Calculated properties

| compound | symmetry | case | measured | method | remark | result |
|---|---|---|---|---|---|---|
| WC-type NbN | P-6m2 | - | - | PET-OMAD-S (machine-learned potential) | without LO-TO splitting | highest zone-center phonon 540 cm-1 |
| Li6NBr3 | Fm-3m | - | - | HSE06 | - | calculated least direct gap 3.55 eV |
| Pb1 Se4 Tl2 Zr1 | C2/c | - | - | r²SCAN+rVV10 | - | formation energy -0.97 eV/atom |
| vacancy-ordered double perovskite cesium hexaiodotellurate | - | +1.6% biaxial strain in the (001) plane | - | SevenNet-l3i5 (machine-learned potential) | - | energy relative to the unstrained cell 0.738 meV/atom; mean in-plane stress, positive in tension 0.143 GPa |
| BaCaP2 | R-3m | - | - | r2SCAN | - | volume 29.3 Å³/atom |
| Mg2AlTaO6 | R3 | - | - | HSE06 | - | volume 10.0 Å³/atom |
| B1 Ce1 N1 Ni1 | P4/nmm | - | - | r2SCAN | the magnetic order is undecided | largest atomic moment 0.43 μB; magnetisation 0.00 T; size of the spin polarisation at Fermi level 0.0 %; lead of parallel spins over the best other order -1 meV per magnetic atom |
| Bi2 Ca1 Cs2 Sr1 | Pmc21 | - | - | HSE06 | - | calculated least direct gap 1.60 eV |
| Nb3 Ta1 | Fm-3m | - | - | PET-OMAD-S (machine-learned potential) | - | bulk modulus 154 GPa |
| H2 Mo1 O4 Sc1 | Fdd2 | - | - | a study of an altermagnet's splitting in HSE06 (with r²SCAN+U's k-mesh correction) | - | mean altermagnetic splitting in HSE06 0.042 eV |
| In1 Sr1 Tl1 | P63mc | - | - | r²SCAN, from the optical spectrum | - | plasma energy of the free electrons 2.01 eV |
| brucite-type iron(II) hydroxide | - | - | ordered moment = 3.5 μB (for Fe, 10 K, neutron powder diffraction) | r²SCAN+rVV10 | - | largest atomic moment 3.49 μB; magnetisation 0.00 T; lead of parallel spins over the best other order -1 meV per magnetic atom |
| H2 K2 Pd1 | Fdd2 | - | - | r2SCAN | - | density 2.68 g/cm³; cohesive energy 2.37 eV/atom |
| B1 Mo1 W1 | P3m1 | - | - | PBEsol | - | resistivity times mean free path, ρλ (mean over directions) 10.16 10⁻¹⁶ Ω m²; resistivity times mean free path, ρλ (in the basal plane) 12.25 10⁻¹⁶ Ω m²; resistivity times mean free path, ρλ (along c) 7.579 10⁻¹⁶ Ω m²; Poisson's ratio (Hill average) 0.258; longitudinal speed of sound in a polycrystal 6.330 km/s; transverse speed of sound in a polycrystal 3.614 km/s |
| Ba1 Ca1 Cl1 N1 | R-3m | no spin | - | r²SCAN+rVV10 | - | volume 22.6 Å³/atom |
| Ac1 Bi1 Sb2 Th2 | P-3m1 | wavelength: 633, thickness: 10 | - | r²SCAN, from the optical spectrum | - | plasma energy of the free electrons 3.92 eV |